Calculated properties

Compound, Symmetry, System, Functional, Remark, Result, experiment
rhombohedral intermetallic SrLa3Ni8, "R3m, No. 160", -, r2SCAN meta-GGA, -, ω_p 2.92 eV; r.m.s. Fermi speed 2.91 ×10⁵ m/s; ρ·λ 18.1 ×10⁻¹⁶ Ω m²; minimum unscreened plasma frequency 2.88 eV; highest plasma frequency ω_p in any direction 2.99 eV; figure of merit ρλ along the optimal transport axis 17.3 ×10⁻¹⁶ Ω m², -
rhombohedral calcium zirconium oxide CaZrO3, "R-3, No. 148", -, r2SCAN meta-GGA, -, root-mean-square displacement of calcium along the c axis at 298 K 0.079 Å; Ca RMS displacement ⊥ c at 298 K 0.079 Å; root-mean-square displacement of zirconium along the c axis at 298 K 0.069 Å; Zr RMS displacement ⊥ c at 298 K 0.061 Å; root-mean-square displacement of oxygen along the c axis at 298 K 0.083 Å; O RMS displacement ⊥ c at 298 K 0.080 Å, -
monoclinic MgO6Si2Zn, "C2/c, No. 15", -, DFT (PBEsol), -, mean atomic volume 10.9 Å³ per atom, -
monoclinic zinc indium ruthenium oxide Zn2InRuO6, "C2/c, No. 15", -, r2SCAN meta-GGA, -, mean Bader basin volume V_Bader of Zn 10.6 Å^3; mean Bader basin volume V_Bader of In 11.6 Å^3; mean Bader basin volume V_Bader of Ru 10.0 Å^3; mean Bader basin volume V_Bader of O 12.7 Å^3, -
monoclinic calcium tin selenide Ca4SnSe5, "C2/m, No. 12", -, r2SCAN+rVV10, -, energy above the convex hull 30 meV/atom; atomisation energy per atom 4.52 eV/atom; D_calc 4.27 g cm⁻³; ΔE_f with SOC -1.931 eV/atom, -
In2ZrF6, C2/m, -, DFT (PBEsol), -, static ε_r 24.0, -
Mn3FeCo4, P4/mmm, (102) surface, r2SCAN meta-GGA, -, electron work function 4.10 eV, -
L12 CrPt3, "Pm-3m, No. 221", -, PBEsol+SOC, -, DOS near E_F (about ±0.4 eV) 1.108 states/eV per atom; largest local magnetic moment (spin contribution) 2.708 Bohr magnetons; maximum absolute local orbital moment 0.147 Bohr magnetons, "ordered moment = 2.88 μB (for Cr, polarized neutron diffraction)"
OsSb2O7, Pnma, -, r2SCAN+rVV10, -, D_calc 8.04 g cm⁻³; energy relative to the most stable decomposition products 17 meV/atom; atomisation energy per atom 4.78 eV/atom, -
orthorhombic strontium tungsten germanide SrW4Ge, "Pmm2, No. 25", -, r2SCAN meta-GGA, -, calculated energy band gap 0.00 eV, -
orthorhombic KCO2H, "Cmcm, No. 63", -, HSE06 hybrid DFT, -, formation energy per atom -1.34 eV/atom, "formation enthalpy = -679.7 kJ/mol (298.15 K, critically evaluated thermochemical data)"
orthorhombic barium platinum oxide Ba3PtO4, "Cmm2, No. 35", -, r2SCAN meta-GGA, -, D_calc 7.43 g cm⁻³; energy relative to the most stable decomposition products 42 meV/atom; atomisation energy per atom 5.19 eV/atom, -
cubic intermetallic Cu3Sn, "Pm-3m, No. 221", -, r2SCAN+rVV10, -, modulus of rigidity 50 GPa; Young's modulus E 133 GPa, "Cu3Sn (Pmmn): shear modulus = 41.69 GPa (293 K, from Young's modulus and Poisson's ratio measured in compression); Cu3Sn (phase not stated): Young's modulus = 132 GPa"
α-PbO2-type F2Mn, -, at 300 K, r2SCAN+U, -, cubic-to-harmonic force ratio in percent at classical thermal displacements 23; percentage of the inverse lifetime of heat-carrying phonons due to four-phonon collisions 11; percentage contribution of tunneling to thermal conductivity 12, -
PtSnO4, P2/m, -, r2SCAN meta-GGA, -, ion-clamped dielectric constant 6.54; ionic contribution to the dielectric constant 4.64; refractive index 2.56; refractive index anisotropy (Δn) 0.402; R (below E_g) 0.192; α_e 10.7 Å³ per formula unit, -
tetragonal actinium nickel silicide AcNiSi3, "I4mm, No. 107", -, r2SCAN meta-GGA, -, calculated energy gap including spin-orbit interaction 0.00 eV, -
tetragonal Ca2NPSr, "P4/mmm, No. 123", -, r2SCAN + SOC, "The undoped crystal's own electrons and holes change the coefficient by 10 μV/K or more up to 10¹⁸ per cm³ at 900 K, and the second set's often at heavier doping and lower temperature too. Those values hang on the gap, and on giving electrons and holes the same relaxation time. r2SCAN usually makes a gap too narrow. HSE06 gives these bands a gap of 1.17 eV", intrinsic electrical conductivity divided by the relaxation time at 600 K 0.0028 ×10¹⁸ per Ω m s; intrinsic electrical conductivity divided by the relaxation time at 900 K 0.055 ×10¹⁸ per Ω m s, -
(001)-oriented tetragonal barium strontium titanium oxide BaSrTiO4 surface, "P4/nmm, No. 129", -, r2SCAN meta-GGA, -, specific surface energy 0.41 J m⁻², -
orthorhombic magnesium cadmium mercury telluride Mg2Cd2HgTe5, "Imm2, No. 44", -, r2SCAN+SOC, doubtful: it includes the strain energy of another functional's geometry, formation energy per atom -0.68 eV/atom, -
tetragonal strontium iridium germanide SrIr2Ge2, "I4/mmm, No. 139", -, r2SCAN meta-GGA, -, 4d-projected local density of states at the Fermi level per eV per strontium atom 0.18; 5d-projected local density of states at the Fermi level per eV per iridium atom 0.23; 4s-projected local density of states at the Fermi level per eV per germanium atom 0.033; 4p-projected local density of states at the Fermi level per eV per germanium atom 0.16, -
VFe3Co2, C2/m, -, r2SCAN meta-GGA, -, site-projected magnetic moment of V -0.71 Bohr magnetons, -
Nb5Mn3, P4/mmm, -, r2SCAN meta-GGA, -, ρλ along the worst axis 20.9 ×10⁻¹⁶ Ω m², -
orthorhombic intermetallic InSn4, "Cmmm, No. 65", -, r2SCAN meta-GGA, -, ω_p 8.60 eV; r.m.s. Fermi speed 12.7 ×10⁵ m/s; ρ·λ 8.94 ×10⁻¹⁶ Ω m²; minimum unscreened plasma frequency 7.90 eV; highest plasma frequency ω_p in any direction 9.11 eV; figure of merit ρλ along the optimal transport axis 7.97 ×10⁻¹⁶ Ω m², -
trigonal tantalum carbide Ta3C2, "P-3m1, No. 164", -, r2SCAN meta-GGA, -, mean Bader basin volume V_Bader of Ta 13.9 Å^3; mean Bader basin volume V_Bader of C 11.1 Å^3, -